DFT results

At the r2SCAN with HSE06 band edges level, a Li_Ca center in monoclinic CaGe4O9 [C2, No. 5] shows a unpaired electrons (charge +2) of 1, a unpaired electrons (charge +1) of 0.00, a unpaired electrons (charge 0) of 1 and a unpaired electrons (charge -1) of 0.00.
At the r2SCAN+U level, MoP2O7 [C2/c] shows a nearest neighbours (P–O) of 1.50 Å and a nearest neighbours (Mo–O) of 1.98 Å.
At the HSE level, monoclinic Mg2Sn2AsP3 [C2, No. 5] shows a calculated band gap of 1.9 eV.
According to r²SCAN, hexagonal Sr3SbBO3 [P63/mmc, No. 194] (temp. 300 K) has a frequency below which heat is carried in 100 nm grains (50%) of 66 cm-1 and a frequency below which heat is carried in 100 nm grains (90%) of 172 cm-1.
According to r2SCAN+rVV10, monoclinic RbBaNbS4 [P21/m, No. 11] has a band centre from the valence band top (filled shells, S 3p) of -1.45 eV.
At the GGA-PBEsol level, orthorhombic MnFe2CoNi2 [Pmmm, No. 47] shows a volume of 11 Å³/atom.
According to r²SCAN, hexagonal Au3Zn [P-6m2, No. 187] has a lattice constant a of 2.943 Å, a lattice constant c of 8.945 Å, a density of 16.25 g/cm³, a mean distance to the nearest neighbour of 2.738 Å and a shortest distance between two atoms of 2.669 Å.
According to MACE-MPA-0 (machine-learned potential), tetragonal Sr2HfSe4 [I4/mmm, No. 139] has an elastic constant C44 of 15.97 GPa, a Poisson's ratio (Hill average) of 0.320, a longitudinal speed of sound in a polycrystal of 3.895 km/s, a transverse speed of sound in a polycrystal of 2.004 km/s and an elastic Debye temperature of 215.9 K.
According to r²SCAN, Mo2Cr [P-3m1] has a states at the Fermi level per eV per atom of its element (Mo 4d) of 0.24 and a states at the Fermi level per eV per atom of its element (Cr 3d) of 0.29.
According to r²SCAN, a (11-20) slab of hexagonal Ti4C2PSe [P-6m2, No. 187] (thickness t = 8.0 Å) has a mean distance to the nearest neighbour of 2.177 Å, a distance between the film's outermost nuclei of 7.761 Å and a shortest distance between two atoms of 2.026 Å.
At the MACE-MPA-0 (a learned potential that was trained on PBE), at its own relaxed structure and not DFT's level, MoPt2-type VPt2 [Immm] shows a formation energy of -0.5 eV/atom. When VPt2 (Immm) is measured, the formation enthalpy is -111.6 kJ/mol, or -0.3856 eV/atom (direct synthesis calorimetry at 1473 K).
At the r²SCAN level, TlPbCuAs2S5 [P-1] shows a nearest neighbours (As–S) of 2.23 Å, a nearest neighbours (Cu–S) of 2.23 Å, a nearest neighbours (Pb–S) of 2.80 Å and a nearest neighbours (Tl–S) of 3.03 Å.
At the r2SCAN+rVV10 level, monoclinic LiUBr2Cl4 [C2, No. 5] shows a nearest neighbours (U–Cl) of 2.52 Å, a nearest neighbours (Li–Cl) of 2.54 Å and a nearest neighbours (Li–Br) of 2.65 Å.
At the r²SCAN level, a (110) slab of orthorhombic BaSi3O7 [Ama2, No. 40] shows a surface energy of 1.7 J/m2.
At the r2SCAN+U level, MnFe2F6 [P42/mnm] shows a mean Bader charge (Mn) of 1.66 e, a mean Bader charge (Fe) of 1.61 e and a mean Bader charge (F) of -0.81 e.
At the r2SCAN+rVV10 level, a cubic Sr3SnO(110)/orthorhombic Nb3B4(011) stack, coincidence cell 3 shows a work of separation of 1.71 J/m², a shortest distance across of 2.39 Å and a contact potential of -3.60 eV.